Simulation summary

We ran SCAN on Pd4InGa5 (Cm) and found that its computed bandgap is 0.00 eV.
We ran HSE06 on Sr2H3F (Pmc21) and found that its computed bandgap is 5.15 eV.
When triclinic ordered Ga1.5Al0.5O3 (P-1) is calculated with HSE06, the computed bandgap is 4.63 eV. In the lab, Ga1.5Al0.5O3 (alloy, monoclinic beta, C2/m) shows a band gap of 5.15 eV (film, XPS energy loss onset).
We ran HSE06 on hexagonal SrAl2P2 (P6_3/mmc) and found that its computed bandgap is 0.68 eV.
When orthorhombic B5N3Sb2 (Imm2) is calculated with HSE06, the computed bandgap is 0.00 eV.
We ran HSE06 on ThCr2Si2-type SrCo2Si2 (I4/mmm) and found that its computed bandgap is 0.00 eV.
When GeAsTe3 (P-31m) is calculated with GW (G₀W₀@r2SCAN), the computed bandgap is 0.69 eV.
We ran HSE06 on orthorhombic BaSr2Pd2(110) (Cmc2_1) (t_film = 13.2 Å) and found that its computed bandgap is 0.00 eV.